compound; symmetry; system; experiment; functional; remark; result
NbMn2S6; C2/m; -; -; r2SCAN+rVV10; -; "energy above hull (E_hull) 58 meV per atom; E_coh 4.47 eV/atom; N(EF) 0.30 per eV per atom; band value of the electronic specific heat coefficient 6.39 mJ/(mol K²); ρ 3.86 g/cc"
Pt6Sr2GeAs; C2/m; -; -; r2SCAN; -; "energy above hull (E_hull) 86 meV per atom; E_coh 5.17 eV/atom; N(EF) 0.33 per eV per atom; band value of the electronic specific heat coefficient 7.7 mJ/(mol K²); ρ 11.83 g/cc; ΔEf with SOC -0.685 eV/atom"
Ga7Pd2Mg3; C2/c; -; -; r2SCAN; -; "E_coh 3.12 eV/atom; N(EF) 0.26 per eV per atom; band value of the electronic specific heat coefficient 7.3 mJ/(mol K²); ρ 6.08 g/cc"
W17O47; P2/m; -; -; r2SCAN; -; "energy above hull (E_hull) 0.0 meV per atom; E_coh 6.51 eV/atom; N(EF) 0.17 per eV per atom; band value of the electronic specific heat coefficient 25.6 mJ/(mol K²); ρ 7.49 g/cc; ΔEf with SOC -2.293 eV/atom"
BaSe (barium selenide); P6_3/mmc; -; BaSe (B1, Fm-3m): standard entropy = 90.8 J/(mol K) (298.15 K); PBEsol; -; entropy (298.15 K) 90.90 J/(mol K)
Ni5TaTe2; I4/mmm; -; -; r2SCAN+rVV10, harmonic; -; "upper edge divided by lower edge of the lowest-frequency gap in the r2SCAN phonon spectrum (set to 1 without a gap) 1; r2SCAN ZPE 32.8 meV per atom; entropy of lattice vibrations at 298 K at the r2SCAN level 256.8 J/(mol K)"
NiPt2Ta; Pmmn; -; -; PBEsol+DMFT; -; γel 5.512 mJ/(mol K²)
4H-Mn2SrBaO6; -; -; -; r2SCAN+U; -; "phonon contribution to the entropy (T = 50 K) 14 J/(mol K); phonon contribution to the entropy (T = 100 K) 53 J/(mol K); phonon contribution to the entropy (T = 200 K) 135 J/(mol K); phonon contribution to the entropy (T = 298 K) 205 J/(mol K); phonon contribution to the entropy (T = 600 K) 356 J/(mol K); phonon contribution to the entropy (T = 1000 K) 478 J/(mol K)"
Bi2InCa; P4/mmm; -; -; r2SCAN+rVV10; -; "energy above hull (E_hull) 64 meV per atom; E_coh 2.94 eV/atom; N(EF) 0.40 per eV per atom; band value of the electronic specific heat coefficient 3.72 mJ/(mol K²); ρ 8.24 g/cc; ΔEf with SOC -0.460 eV/atom"
TiYB4; Immm; lattice parameters set to YZrB4 values; -; PBEsol+DMFT; -; γel 4.332 mJ/(mol K²)
Ni4SrGe2; I4/mcm; -; -; r2SCAN; -; "energy above hull (E_hull) 67 meV per atom; E_coh 4.35 eV/atom; N(EF) 0.59 per eV per atom; band value of the electronic specific heat coefficient 9.66 mJ/(mol K²); ρ 7.53 g/cc"
HT-TiPtGe; Pnma; -; -; PBEsol; -; "lowest optical-branch frequency at the BZ center (negative for an imaginary mode) 60.75 1/cm; mean linear thermal expansivity at 300 K 9.164 ppm/K; thermodynamic Grüneisen parameter γth at 300 K 2.026; heat capacity Cp at 300 K 71.82 J/(mol K); entropy (298.15 K) 97.44 J/(mol K)"
Sn3In5Ni4; P-43m; -; -; PBEsol+DMFT; doubtful: the k-mesh, or the interpolation on it, may be too coarse; γel 8.14 mJ/(mol K²)
SnGe5Si4; I-4; -; -; r2SCAN, harmonic; -; "upper edge divided by lower edge of the lowest-frequency gap in the r2SCAN phonon spectrum (set to 1 without a gap) 1.42; r2SCAN ZPE 44.6 meV per atom; entropy of lattice vibrations at 298 K at the r2SCAN level 271 J/(mol K)"
Mn3CuO8; R-3m; -; -; r2SCAN+U+rVV10; -; "energy above hull (E_hull) 149 meV per atom; N(EF) 0.15 per eV per atom; band value of the electronic specific heat coefficient 4.2 mJ/(mol K²); ρ 4.76 g/cc"
BeZn3Te4; P-43m; -; -; r2SCAN+rVV10, harmonic; -; "maximum phonon wavenumber at the r2SCAN level 431 1/cm; entropy of lattice vibrations at 298 K at the r2SCAN level 296.0 J/(mol K); largest imaginary phonon frequency (r2SCAN, given as negative, 0 if none) 0 1/cm; one-dimensional root-mean-square displacement of tellurium at 0 K from r2SCAN 0.0384 Å; r2SCAN Te-projected mean phonon frequency ⟨ω⟩ 118 1/cm; tellurium mean force constant ⟨F⟩ calculated with r2SCAN 131 N/m"
GaAl2Co2Si; Imma; -; -; PBEsol+DMFT; -; γel 11.748 mJ/(mol K²)
Ag3Pt4Ni; P3m1; -; -; PBEsol+DMFT; -; γel 36.592 mJ/(mol K²)
Al2La2I; P6_3/mmc; -; -; r2SCAN+rVV10; -; "energy above hull (E_hull) 0.0 meV per atom; E_coh 4.41 eV/atom; N(EF) 0.36 per eV per atom; band value of the electronic specific heat coefficient 4.25 mJ/(mol K²); ρ 5.19 g/cc; ΔEf with SOC -0.929 eV/atom"
Pd2SrAsH; Cmcm; -; -; r2SCAN; -; "energy above hull (E_hull) 0.0 meV per atom; E_coh 3.79 eV/atom; N(EF) 0.28 per eV per atom; band value of the electronic specific heat coefficient 3.25 mJ/(mol K²); ρ 7.50 g/cc"
GaHf; I4_1/amd; -; -; r2SCAN; -; "energy above hull (E_hull) 0.0 meV per atom; E_coh 5.21 eV/atom; N(EF) 0.39 per eV per atom; band value of the electronic specific heat coefficient 1.86 mJ/(mol K²); ρ 11.19 g/cc; ΔEf with SOC -0.604 eV/atom"
hcp magnesium; -; -; Sommerfeld coefficient = 1.3 mJ/(mol K²) (hex); r2SCAN with the coupling to phonons; -; r2SCAN electronic specific heat coefficient γ, including any spin-orbit correction 1.09 mJ/(mol K²)
Bi3Ni; Pnma; -; band gap = 0 eV (orthorhombic, a metal, no gap), Sommerfeld coefficient = 11.08 mJ/(mol K²) (from the low-temperature heat capacity, on a polycrystal); PBEsol+DMFT at 600 K with a fixed double counting, paramagnetic; -; "paramagnetic DMFT band gap 0.0 eV; DMFT quasiparticle mass enhancement m*/mb 1.10; electronic specific heat coefficient γ per formula unit from dynamical mean-field theory 5.4 mJ/(mol K²); maximum instantaneous local moment along a single axis (DMFT) 0.95 μB; largest dynamically screened local magnetic moment along a single axis in the paramagnetic phase (DMFT) 0.04 μB"
Co5Mo (10-10); P-62m; thickness t = 3.8 Å; -; PBEsol+DMFT; -; γel 201.18 mJ/(mol K²)